{"compound": "Sm2LuV3O12", "space_group": "I4_1/a", "method": "DFT-r2SCAN", "crystallographic density Dx [g/cc]": 6.28, "energy relative to competing phases [meV/atom]": 25}
{"compound": "ordered Mg0.5Zn0.5O", "space_group": "P3_121", "method": "r2SCAN+rVV10", "crystallographic density Dx [g/cc]": 5.35, "energy relative to competing phases [meV/atom]": 36, "E_coh per atom [eV atom⁻¹]": 4.61}
{"compound": "Li4AgI", "space_group": "R-3m", "method": "r2SCAN+rVV10", "minimum principal-axis plasma energy ħω_p,min [eV]": 0.70, "solar absorptance of a flat surface [%]": 37, "plasmonic figure of merit −ε′/ε″ at 1550 nm": 1.43, "optical reflectance for 1550 nm light [%]": 75, "polarization-dependent reflectance difference (1550 nm) [points]": 45}
{"compound": "LiCu3ZrSe4", "space_group": "P-43m", "method": "DFT-r2SCAN", "crystallographic density Dx [g/cc]": 5.11, "energy relative to competing phases [meV/atom]": 29, "E_coh per atom [eV atom⁻¹]": 4.06}
{"compound": "CuAl2-type FeGe2", "system": "compare: elements", "method": "RPBE", "V_RPBE [Å^3/atom]": 14.80, "RPBE formation energy [eV atom⁻¹]": -0.024, "highest RPBE on-site magnetic moment [Bohr magnetons]": 1.66}
{"compound": "galena (PbS)", "space_group": "Fm-3m", "method": "GW (G0W0 from LDA)", "calculated direct band gap [eV]": 0.619, "experiment": "smallest direct gap 0.41 eV (rocksalt, 300 K, direct)"}
{"compound": "ordered NiAs0.5Sb0.5", "space_group": "P-6m2", "method": "DFT-r2SCAN", "DOS within ~0.2 eV of EF [states/eV per atom]": 0.459, "mean Fermi velocity ⟨vF⟩ [10⁵ m/s]": 6.275}
{"compound": "body-centered tetragonal In", "system": "+1% biaxial strain in the (001) plane", "method": "DFT-PBEsol", "DOS within ~0.2 eV of EF [states/eV per atom]": 0.453, "mean Fermi velocity ⟨vF⟩ [10⁵ m/s]": 15.01, "direction-averaged Drude plasma frequency [eV]": 10.59, "bare in-plane plasma frequency ωp,ab [eV]": 10.72, "free-carrier plasma energy in the c direction [eV]": 10.31, "ρ0λ averaged over transport directions [10⁻¹⁶ Ω m²]": 7.082, "experiment": "unstrained In (I4/mmm): plasma energy 10.9 eV (unrestricted Drude plus two-Lorentz fit)"}
{"compound": "CaFe2P2", "space_group": "I4/mmm", "system": "no spin", "method": "DFT-r2SCAN", "volume per atom [Å^3/atom]": 14.4, "experiment": "CaFe2P2 (I4/mmm): volume 14.84 Å³/atom (diffraction)"}
{"compound": "PdCuZn2", "space_group": "P4/mmm", "method": "DFT-r2SCAN", "volume per atom [Å^3/atom]": 13.3}
{"compound": "K2ZnI4", "space_group": "P2_1/m", "method": "DFT-PBE", "crystallographic density Dx [g/cc]": 3.48, "energy relative to competing phases [meV/atom]": -3, "E_coh per atom [eV atom⁻¹]": 2.28}
{"compound": "epsilon-FeO(OH)", "method": "r2SCAN+U", "crystallographic density Dx [g/cc]": 4.43, "experiment": "FeO(OH) (orthorhombic): density 4.26 g/cm³ (298 K)"}